Simulation summary

DFT (r2SCAN) predicts that Ru2HfGa (Fm-3m) has a mean Bader basin volume (Ru) of 18.0 Å³, a mean Bader basin volume (Hf) of 12.0 Å³ and a mean Bader basin volume (Ga) of 12.5 Å³.
r2SCAN+rVV10 gives Cs3KMo2S8 (P-3m1) an energy above hull of 45 meV/atom, a cohesive energy of 3.97 eV/atom and a density of 3.18 g/cm³.
DFT (r2SCAN) predicts that ZrNbAl6 (Cmmm) has a shear modulus of 104 GPa and a Young's modulus of 243 GPa.
DFT (r2SCAN) predicts that Ba2PdZn3Ge4 (P-4m2) has a reflectance (450 nm) of 53 %, a reflectance (550 nm) of 48 %, a reflectance (633 nm) of 45 % and a reflectance (650 nm) of 45 %.
hybrid DFT (HSE06) predicts that C23H30O9 (P1) has a calculated band gap of 4.99 eV.
DFT (r2SCAN) gives HfV2Ni9 (P4/mmm) a sizes of spin moments (with spin-orbit coupling, V) of 1.15 μB.
r2SCAN with HSE06 band edges gives a vacancy on the N sublattice in MgZn2N2 (P-3m1) (in equilibrium with the competing phases the host would decompose into) (remark: further charges may be stable) a formation energy with Fermi level in mid gap of 0.51 eV.
r2SCAN with HSE06 band edges gives W vacancy in scheelite-type BaWO4 (I41/a) a unpaired electrons (charge +2) of 2, a unpaired electrons (charge +1) of 1, a unpaired electrons (charge 0) of 0.00, a unpaired electrons (charge -1) of 1, a unpaired electrons (charge -2) of 2 and a unpaired electrons (charge -3) of 1.
DFT (r2SCAN) predicts that Rb2PtNp3O12 (R-3m) has a hole mass (in the ab plane) of 2.1 m_e and a hole mass (along c) of 3.4 m_e.
DFT (r2SCAN) gives NaLi2Ba3H9 (P-3m1) (calculated at 300 K) a frequency below which heat is carried (50%) of 55 cm-1 and a frequency below which heat is carried (90%) of 100 cm-1.
r2SCAN+D3 gives CePt2 (Fd-3m) a volume of 19.2 Å³/atom.
r2SCAN+rVV10 predicts that melt-quenched amorphous (Al2O3)0.55(SiO2)0.233(CaO)0.217 (remark: a learned potential made the glass; this method failed its lab check; its conductivities tend to be low) has a Allen-Feldman thermal conductivity (100 K) of 0.509 W/(m K), a Allen-Feldman thermal conductivity (150 K) of 0.764 W/(m K), a Allen-Feldman thermal conductivity (200 K) of 0.951 W/(m K), a Allen-Feldman thermal conductivity (250 K) of 1.09 W/(m K), a Allen-Feldman thermal conductivity (400 K) of 1.31 W/(m K) and a Allen-Feldman thermal conductivity (500 K) of 1.39 W/(m K).
hybrid DFT (HSE06) predicts that Mg2Ta2VO8 (C2/c) has a calculated band gap of 2.56 eV.
HSE06 with independent particles, at long wavelengths predicts that BaHfS3 (Pnma) (wavelength: 248) has a long-wave refractive index by independent particles on HSE06's bands of 2.62 and a long-wave birefringence by independent particles on HSE06's bands of 0.006.
DFT (r2SCAN) predicts that melilite-type Y2Be2SiO7 (calculated at 600 K) has a frequency below which heat is carried in 100 nm grains (50%) of 91 cm-1 and a frequency below which heat is carried in 100 nm grains (90%) of 427 cm-1.
DFT (r2SCAN) gives MgTaCo2 (P4/mmm) a sizes of spin moments (with spin-orbit coupling, Co) of 1.26 μB.
DFT (r2SCAN) gives Ni4GeSi3 (P21/m) a reflectance (450 nm) of 48 %, a reflectance (550 nm) of 53 %, a reflectance (633 nm) of 51 % and a reflectance (650 nm) of 50 %.
optPBE-vdW gives AuLaO2 (R-3m) (constrained to the AgLaO2 lattice) a lowest optical phonon at the zone centre (negative if imaginary) of 80.81 cm⁻¹.
DFT (r2SCAN) predicts that a neutral Au antisite on the Ta site in TaAu2Cu (P4/mmm) (32-atom supercell) has a density of states within about 0.4 eV of the Fermi level of 0.519 states/eV per atom.
r2SCAN + spin-orbit coupling gives Ba2CaMoO6 (Fm-3m) a valence split off energy of 0.018 eV, a valence spin splitting of 0.00 meV, a valence spin splitting coefficient α of 0.00 eV Å, a conduction spin splitting of 0.00 meV and a conduction spin splitting coefficient α of 0.00 eV Å.
DFT (r2SCAN) gives Hf5Pt3 (P-4m2) (+3% axial strain in the [001] direction) a lowest optical phonon at the zone centre (negative if imaginary) of 56.89 cm⁻¹.
hybrid DFT (HSE06) predicts that TiSn(BO3)2 (R-3) has a magnetic moment of 0.00 μB/atom.
rVV10 predicts that C12H6N2O2S (P21/c) has a volume of 10.7 Å³/atom. As measured, C12H6N2O2S (P21/c) has a volume of 10.99 Å³/atom (120 K, diffraction).
PET-OMat-S (machine-learned potential) gives KCs2BP2 (I4/mmm) a lowest optical phonon at the zone centre (negative if imaginary) of -60.41 cm⁻¹.